DFT results

Within HSE06, Cs3Ba2CeO6 [No. 12] is found to have a calculated energy band gap of 0.27 eV.
Within HSE06, Hf3Zr3Ta2N2 [Fmmm] is found to have a calculated energy band gap of 0.00 eV.
Within TM, TiNb2Mo3 [No. 38] is found to have a calculated energy band gap of 0.00 eV.
Y3PSb2 [No. 164] ((0001) plane strained biaxially by +0.75%) was studied in PBEsol, where its calculated energy band gap equals 0.00 eV.
Within HSE06, GaVO4 (gallium orthovanadate) [No. 65] (using the GaTaO4 cell parameters) is found to have a calculated energy band gap of 1.74 eV.
Within r²SCAN+U, Mn4AlF15 [No. 15] is found to have a calculated energy band gap of 1.05 eV.
Within HSE06, Mg2HgZn3Se6 [No. 156] (using the Mg2HgZn3S6 cell parameters) is found to have a calculated energy band gap of 1.84 eV.
Within HSE06, VO2(M1) [P21/c] is found to have a calculated energy band gap of 1.25 eV. In experiments on it, the band gap is 0.7 eV (monoclinic, low-temperature semiconducting phase).
a (010)-oriented LiC2HO2 surface [No. 2] (film 14.1 angstroms in thickness) was studied in r²SCAN+rVV10, where its calculated energy band gap equals 3.40 eV.
Within r²SCAN+D4, In3GaP2Sb2 [C2] (+1% biaxial strain in the (100) plane) is found to have a calculated energy band gap of 0.42 eV.
GeSiC [Ima2] (at 6 GPa) was studied in WC, where its calculated energy band gap equals 0.00 eV.
Within HSE06, Be2Zn4Se2TeS3 [No. 8] is found to have a calculated energy band gap of 2.65 eV.
AgO [P42/mmc] was studied in HSE06, where its calculated energy band gap equals 0.00 eV. Experimentally, AgO (P21/c) has a band gap of 1.0 eV (lower end of a quoted experimental range).
Ir2CuZn [P4mm] was studied in OFR2, where its calculated energy band gap equals 0.00 eV.
Hf3ZrH8 [I4/mmm] was studied in PBEsol, where its calculated energy band gap equals 0.00 eV.
RbCuCoCl4 [P21/m] was studied in HSE06, where its calculated energy band gap equals 3.30 eV.
Within HSEsol, HfPd7 [No. 225] is found to have a calculated energy band gap of 0.00 eV.
Mg2SnPbS2Se2 [No. 8] (ε_[001] = -2%, uniaxial) was studied in r2SCAN, where its calculated energy band gap equals 1.30 eV.
CoI3 [No. 148] was studied in GW (G0W0@r²SCAN), where its calculated energy band gap equals 1.95 eV.
NbWMoC3 [No. 38] was studied in HISS, where its calculated energy band gap equals 0.00 eV.
Within r²SCAN+rVV10, SrCuSbTe3 [No. 11] is found to have a calculated energy band gap of 0.59 eV.
Within r2SCAN, Cs2CuAuI6 [No. 139] (remark: doubtful: two programs disagree under PBEsol) is found to have a calculated energy band gap of 0.81 eV.
CuGe2As3 [Cc] was studied in HSE06, where its calculated energy band gap equals 0.09 eV.
Tl2YUS4 [No. 10] was studied in HSE06, where its calculated energy band gap equals 0.79 eV.
Within r2SCAN, V8GeSi9As6 [Cm] is found to have a calculated energy band gap of 0.00 eV.
Within HSE06, C6H4F2O [P212121] is found to have a calculated energy band gap of 5.34 eV.
Within HSEsol+SOC, YPb2 [Cmcm] (+0.75% biaxial strain in the (100) plane) is found to have a calculated energy band gap of 0.00 eV.
Within HSE06, Ga6PSb5 [No. 47] is found to have a calculated energy band gap of 0.00 eV.
Within HSE06, Zr3N4 [Pnma] is found to have a calculated energy band gap of 1.98 eV. As measured, it has a band gap of 1.8 eV (optical absorption).
Within HSE06, C5H16NO5P [No. 2] is found to have a calculated energy band gap of 7.13 eV.
Na2PtO2 [No. 164] was studied in HSE06, where its calculated energy band gap equals 0.00 eV.
Cs2LiLuI6 [Fm-3m] was studied in mBJ, where its calculated energy band gap equals 4.21 eV.